First-principles data

| Formula | Symmetry | Case | Functional | Mean atomic volume [Å³ per atom] | lab value |
|---|---|---|---|---|---|
| NiW2C2 | P4/mbm | - | DFT (PBE) | 10.3 | - |
| Bi2Se2S | Immm | - | r2SCAN+rVV10 | 29.1 | - |
| AuV8 | I4/mmm | +2% biaxial strain parallel to (001) | DFT (r2SCAN) | 13.9 | - |
| Mg2Cd2STe2Se | Amm2 | - | DFT (r2SCAN) | 29.8 | - |
| CrCdKBr6 | P312 | +0.5% biaxial strain parallel to (0001) | hybrid DFT (HSE06) | 33.7 | - |
| Au5Pt3 | P4/mmm | - | DFT (r2SCAN) | 16.6 | - |
| Ga2Hf2La | I4/mmm | - | PET-OMat-S (machine-learned potential) | 23.4 | - |
| Ni3YSi3 | I4/mmm | - | DFT (r2SCAN) | 13.6 | - |
| Ca3AsBr3 | Pm-3m | - | r2SCAN+rVV10 | 29.2 | - |
| RbAuPo | Cmcm | - | r2SCAN+rVV10 | 38.8 | - |
| Y4SbAs3 | Pm-3m | - | DFT (r2SCAN) | 26.1 | - |
| Mg3Sb2 | I-42d | no spin | r2SCAN+rVV10 | 29.2 | Mg3Sb2 (P-3m1): volume 26.18 Å³/atom (diffraction) |
| double perovskite TaScBa2O6 | - | - | DFT (r2SCAN) | 14.0 | - |
| Zn2Sn4S3Se3 | P3m1 | - | PET-OMAD-S (machine-learned potential) | 28.8 | - |
| Zn2ZrY | Amm2 | - | DFT (PBEsol) | 20.0 | - |
| C18H30Cl2O2P2PtS2 | P-1 | - | r2SCAN+rVV10 | 9.8 | - |
| quaternary Heusler CoFeCrGe | - | - | DFT (PBEsol) | 11.2 | - |
| SnHf3 | Pm-3n | - | r2SCAN+SOC | 21.5 | - |
| InGa5PBi5 | Pmm2 | - | DFT (r2SCAN) | 30.8 | - |
| C8H8F4I2N2 | P21/c | - | r2SCAN+rVV10 | 12.7 | volume 13.28 Å³/atom (90 K, diffraction) |
| Pt5B2 | C2/c | - | DFT (PBEsol) | 13.2 | - |
| MoW4Cu5Sr10O30 | I4/m | - | r2SCAN+U | 12.4 | - |
| W2Pt4Ni3 | C2/m | -1.2% uniaxial strain along [100] | DFT (r2SCAN) | 13.6 | - |
| LiPbN | P63mc | - | DFT (PBEsol) | 16.6 | - |